{"compound": "tetragonal K₂Li₃Ba₂Al₃As₆", "space_group": "P4̄m2", "method": "r²SCAN+rVV10", "net magnetic moment μ [μB/atom]": 0.0}
{"compound": "orthorhombic K₃MoN₃", "space_group": "Cmcm", "method": "r2SCAN meta-GGA", "net magnetic moment μ [μB/atom]": 0.0}
{"compound": "CsTlPb(CO3)AtF", "space_group": "R3m", "method": "r2SCAN meta-GGA", "net magnetic moment μ [μB/atom]": 0.0}
{"compound": "cubic MnFe₂Al", "space_group": "F4̄3m", "method": "LDA (VWN)", "remark": "not the ground state", "net magnetic moment μ [μB/atom]": 1.7, "experiment": "MnFe2Al (Fm-3m): saturation moment per atom = 0.295 μB (spontaneous magnetisation)"}
{"compound": "orthorhombic ordered Sc₀.₇₅Ga₀.₂₅N", "space_group": "Pmn2₁", "method": "r2SCAN meta-GGA", "net magnetic moment μ [μB/atom]": 0.0}
{"compound": "tetragonal ScRuCo₂C", "space_group": "P4/mmm", "method": "r²SCAN+rVV10", "net magnetic moment μ [μB/atom]": 0.3}
{"compound": "tetragonal Th₆Ir₂O₈H₉", "space_group": "P4/m", "method": "r²SCAN+rVV10", "net magnetic moment μ [μB/atom]": 0.0}
{"compound": "Ba3YFe2O8", "space_group": "P-3m1", "method": "r²SCAN+U", "net magnetic moment μ [μB/atom]": 0.6}
{"compound": "Fe2AlSn", "space_group": "P6mm", "method": "r2SCAN meta-GGA", "net magnetic moment μ [μB/atom]": 0.0}
{"compound": "corundum-type Ti₂O₃", "space_group": "R3̄c", "method": "HSE06 hybrid DFT", "net magnetic moment μ [μB/atom]": 0.0}
{"compound": "monoclinic Mn₂HfGeN₄", "space_group": "Cm", "method": "HSE06 hybrid DFT", "remark": "not the ground state", "net magnetic moment μ [μB/atom]": 1.2}
{"compound": "orthorhombic HMnOI", "space_group": "Pmc2₁", "system": "-1% biaxial strain in the (010) plane", "method": "HSE06 hybrid DFT", "net magnetic moment μ [μB/atom]": 0.0}
{"compound": "hexagonal MgCo₃Zn₂", "space_group": "P6/mmm", "method": "r2SCAN meta-GGA", "net magnetic moment μ [μB/atom]": 0.8}
{"compound": "cubic In₃VO₆", "space_group": "Ia3̄", "method": "HSE06 hybrid DFT", "net magnetic moment μ [μB/atom]": 0.0}
{"compound": "monoclinic La₃Co₂Al₃", "space_group": "C2/m", "method": "r2SCAN meta-GGA", "net magnetic moment μ [μB/atom]": 0.0}
{"compound": "tetragonal Ta₄Co₄Si₇", "space_group": "I4/mmm", "method": "r2SCAN meta-GGA", "net magnetic moment μ [μB/atom]": 0.0}